First-principles data

CuMoCl4 [P21/c]; r²SCAN+U+rVV10; volume 22.0 Å³ per atom
Fe2CuO4 [No. 8]; r2SCAN; formation energy -1.35 eV per atom; vs experiment: Fe2CuO4 (phase not stated): formation enthalpy -1.4291 eV/atom (single crystal, 298 K)
strontianite (SrCO3) [No. 62]; HSE06; theoretical smallest direct gap 6.399 eV
Cs2SiF6 [No. 164]; r²SCAN0; theoretical band gap 10.87 eV
GeSe2 [No. 137]; r²SCAN+D4; volume 25.8 Å³ per atom
AlInP2 [No. 33]; r²SCAN+rVV10; magnetic moment 0.00 μB per atom
AuTlSe2 [No. 14]; r²SCAN+rVV10; volume 26.9 Å³ per atom
rutile GeO2 [P42/mnm], at 3 GPa; PBE; theoretical smallest direct gap 1.285 eV; vs experiment: GeO2 (rutile, P42/mnm) at ambient pressure: band gap 4.68 eV (10 K, optical absorption)
NbBiPb2O6 [No. 25]; rev-vdW-DF2; lowest optical phonon at the zone centre (negative if imaginary) -129.1 cm⁻¹
Ag3Gd [No. 139]; r2SCAN; bulk modulus 81 GPa
Y5Ni2Sb [I4/mcm]; r2SCAN; density 5.81 g/cm³; cohesive energy 4.61 eV/atom; states at Fermi level 0.81 per eV per atom
4H-SiC, doped with 10^19.25 cm⁻³ Al, grown at 1400 °C with anion share 1; r²SCAN (remark: in holes, at the solubility limit); log10 of the doping limit per cm³ 19.06